DFT results

r2SCAN meta-GGA gives Si3C in Imm2, No. 44 (-4.5% biaxial strain parallel to (001)) a lowest ω_opt(Γ) (< 0 if imaginary) of 77.20 cm^-1.
As measured, unstrained GaS (P63/mmc) has a thermal conductivity of 10 W/(m K) (single crystal, in the basal plane, 295 K, steady-state heat flow). r2SCAN+D3(BJ) gives GaS (gallium(II) sulfide) in R-3m, No. 166 (ε_[0001] = -1.5%, uniaxial) a lowest ω_opt(Γ) (< 0 if imaginary) of 81.30 cm^-1, an isotropic average of the lattice thermal conductivity tensor at 300 K of 22.98 W/m-K, a κL (⊥ c, 300 K) of 32.61 W/m-K and a direction-averaged lattice contribution to the thermal conductivity at 300 K with every element isotopically pure of 24.23 W/m-K.